First-principles data

With DFT (PBEsol), we obtain for A-lanthanum sesquioxide (La2O3) a lowest optical-branch frequency at the BZ center (negative for an imaginary mode) of 103.9 cm⁻¹, an isotropically averaged linear thermal expansion coefficient (TEC) at 300 K of 12.61 ppm/°C, an α⊥c(300 K) of 10.46 ppm/°C, a c-axis coefficient of thermal expansion (CTE) at 300 K of 16.89 ppm/°C, a macroscopic Grüneisen parameter at 300 K of 1.982 and an isobaric heat capacity at 300 K of 110.10 J/(mol K). Experimentally, it has a linear thermal expansion coefficient of 11.9 10⁻⁶/K (hexagonal), a linear thermal expansion coefficient of 12.01 10⁻⁶/K (300 to 1273 K) and a heat capacity of 108.8 J/(mol K) (298.15 K, evaluated compilation).

Calculations on trigonal SrAlSiH (P3m1) (temperature: 300) with PET-OMAD, anharmonic (SCPH), at 300 K, on a structure that the potential relaxed and DFT didn't yield a MLIP-based SCPH volume V at T = 300 K of 18.73 A^3/atom and a MLP-based SCPH phonon entropy Sph at 300 K of 91.6 J/(mol K).

Calculations on cubic YPd2Sn (Fm-3m) with DFT (PBEsol) yield a lowest optical-branch frequency at the BZ center (negative for an imaginary mode) of 66.84 cm⁻¹, an isotropically averaged linear thermal expansion coefficient (TEC) at 300 K of 18.69 ppm/°C, a macroscopic Grüneisen parameter at 300 K of 3.201, an isobaric heat capacity at 300 K of 103.96 J/(mol K) and an entropy S at T = 298.15 K of 184.08 J/(mol K).

Calculations on rhombohedral thallium bismuth disulfide (TlBiS2) (R-3m) (P = 4 GPa) with DFT (PBEsol) yield a lowest optical-branch frequency at the BZ center (negative for an imaginary mode) of 54.58 cm⁻¹, an isotropically averaged linear thermal expansion coefficient (TEC) at 300 K of 11.62 ppm/°C, a macroscopic Grüneisen parameter at 300 K of 1.402, an isobaric heat capacity at 300 K of 97.00 J/(mol K) and an entropy S at T = 298.15 K of 168.20 J/(mol K).

Calculations on orthorhombic Ca2ZnSi3 (Imm2) with PET-OMAD, harmonic, on a structure that the potential relaxed and DFT didn't yield an ω_upper/ω_lower of the lowest phonon gap (MLIP, 1 if none) of 1.11, a ZPE (MLIP) of 39.9 meV per atom and a MLIP vibrational entropy S_vib at 298 K of 172.8 J/(mol K).

With PBEsol, harmonic, at constant volume, we obtain for osbornite (titanium(III) nitride) (TiN) an isochoric heat capacity at T = 298 K from harmonic lattice dynamics (DFT-PBEsol) of 36.4 J/(mol K). Measurements on it find a heat capacity of 8.9 cal/(mol K) (298 K).

With PBEsol, harmonic, at constant volume, we obtain for trigonal potassium tellurate(IV) (K2TeO3) (P31m) an isochoric heat capacity at T = 298 K from harmonic lattice dynamics (DFT-PBEsol) of 129.6 J/(mol K).

With DFT (PBEsol), we obtain for fcc gold (Au) an isotropically averaged linear thermal expansion coefficient (TEC) at 300 K of 14.65 ppm/°C, a macroscopic Grüneisen parameter at 300 K of 3.192, an isobaric heat capacity at 300 K of 25.74 J/(mol K) and an entropy S at T = 298.15 K of 48.11 J/(mol K). Measurements on it find a linear thermal expansion coefficient of 14.2 10⁻⁶/K (annealed), a Grüneisen parameter of 2.95 (fcc, 298 K), a heat capacity of 25.6 J/(mol K) (fcc, 293 K) and a standard entropy of 11.35 cal/(mol K) (298 K).

Calculations on LiTlHgSe2 (I-4m2) (element: Tl) with a learned potential, harmonic, at constant volume, on a structure that the potential relaxed and DFT didn't yield a MLIP harmonic CV(298 K) of 119.0 J/(mol K).

Calculations on CeMg2Si2-type BaPd2As2 (element: Pd) with a learned potential, harmonic, at constant volume, on a structure that the potential relaxed and DFT didn't yield a MLIP harmonic CV(298 K) of 120.5 J/(mol K). As measured, it has a heat capacity of 124 J/(mol K) (300 K, relaxation calorimetry).

With a learned potential, harmonic, on a structure that the potential relaxed and DFT didn't, we obtain for tetragonal ordered Hf0.8Zr0.2H (P42/m) (element: H) an ω_upper/ω_lower of the lowest phonon gap (MLIP, 1 if none) of 5.44, a ZPE (MLIP) of 132.3 meV per atom, a MLIP vibrational entropy S_vib at 298 K of 41.4 J/(mol K), a H phonon band center (MLIP) of 1302 cm⁻¹ and a 1D u_rms (H, 298 K, ML potential) of 0.127 Å.

Calculations on monoclinic MoSiP (C2/m) with PET-OMAD, quasi-harmonic to first order, at constant pressure (on a structure that the potential relaxed and DFT didn't) yield a constant-pressure heat capacity at 300 K from a machine-learning potential of 64.8 J/(mol K).

With PET-OMAD-S (machine-learned potential), we obtain for cubic Mg4Ag3Au (Im-3m) an isotropically averaged linear thermal expansion coefficient (TEC) at 300 K of 22.26 ppm/°C, a macroscopic Grüneisen parameter at 300 K of 2.139, an isobaric heat capacity at 300 K of 197.04 J/(mol K) and an entropy S at T = 298.15 K of 303.76 J/(mol K).

With DFT (PBEsol), we obtain for RuNiAl2 (Fm-3m) a lowest optical-branch frequency at the BZ center (negative for an imaginary mode) of 209.0 cm⁻¹, an isotropically averaged linear thermal expansion coefficient (TEC) at 300 K of 9.071 ppm/°C, a macroscopic Grüneisen parameter at 300 K of 1.798, an isobaric heat capacity at 300 K of 90.28 J/(mol K) and an entropy S at T = 298.15 K of 96.92 J/(mol K).

Calculations on hexagonal Zr5CuBi3 (P63/mcm) with PBEsol, quasi-harmonic to first order, at constant pressure, with the electrons' part, if any yield a Cp at 300 K (PBEsol) of 223.2 J/(mol K).

Calculations on TaCrH3 (P4/nmm) (element: H) with a learned potential, harmonic, at constant volume, on a structure that the potential relaxed and DFT didn't yield a MLIP harmonic CV(298 K) of 53.5 J/(mol K).

Calculations on cubic Rb4(N3)3I (Im-3) with PBEsol, harmonic yield an ω_upper/ω_lower for the first phonon band gap (PBEsol, 1 if none) of 1.1, a harmonic ZPVE at the GGA-PBEsol level of 75.4 meV per atom and a vibrational contribution to the entropy at T = 298 K from DFT-PBEsol of 486 J/(mol K).

With r2SCAN, quasi-harmonic to first order, at constant pressure, with the electrons' part, if any, we obtain for orthorhombic CaSiP2 (P212121) a heat capacity at constant pressure at 300 K (r2SCAN) of 86.4 J/(mol K).

Calculations on trigonal Na2LiNdBi2 (P3m1) with PET-OMat, quasi-harmonic to first order, at constant pressure (on a structure that the potential relaxed and DFT didn't) yield a constant-pressure heat capacity at 300 K from a machine-learning potential of 144.6 J/(mol K).

With PBEsol, quasi-harmonic to first order, at constant pressure, with the electrons' part, if any, we obtain for SmCu2Ge2 (I4/mmm) a Cp at 300 K (PBEsol) of 122.0 J/(mol K).

Calculations on tetragonal Mo5Re3 (P-4m2) with PBEsol, harmonic yield an ω_upper/ω_lower for the first phonon band gap (PBEsol, 1 if none) of 1, a harmonic ZPVE at the GGA-PBEsol level of 29.8 meV per atom and a vibrational contribution to the entropy at T = 298 K from DFT-PBEsol of 268.8 J/(mol K).

With PET-OMAD-S (machine-learned potential), we obtain for fcc elemental ruthenium (Ru) an isotropically averaged linear thermal expansion coefficient (TEC) at 300 K of 7.383 ppm/°C, a macroscopic Grüneisen parameter at 300 K of 2.480, an isobaric heat capacity at 300 K of 23.89 J/(mol K) and an entropy S at T = 298.15 K of 30.33 J/(mol K). Experimentally, Ru (hcp, P63/mmc) has a linear thermal expansion coefficient of 6.4 10⁻⁶/K, a heat capacity of 24.1 J/(mol K) (at 0 or 20 C, source inconsistent) and a standard entropy of 28.9 J/(mol K) (298 K).

Calculations on hexagonal HfAl3B8 (P6/mmm) with DFT (PBEsol) yield an isotropically averaged linear thermal expansion coefficient (TEC) at 300 K of 8.739 ppm/°C, a macroscopic Grüneisen parameter at 300 K of 1.768, an isobaric heat capacity at 300 K of 197.2 J/(mol K) and an entropy S at T = 298.15 K of 158.2 J/(mol K).

Calculations on 2H-CuInO2 (P63/mmc) with PET-OMAD-S (machine-learned potential) yield a lowest optical-branch frequency at the BZ center (negative for an imaginary mode) of 31.65 cm⁻¹, an isotropically averaged linear thermal expansion coefficient (TEC) at 300 K of 2.333 ppm/°C, an α⊥c(300 K) of -2.604 ppm/°C, a c-axis coefficient of thermal expansion (CTE) at 300 K of 12.21 ppm/°C, a macroscopic Grüneisen parameter at 300 K of 0.357 and an isobaric heat capacity at 300 K of 80.96 J/(mol K).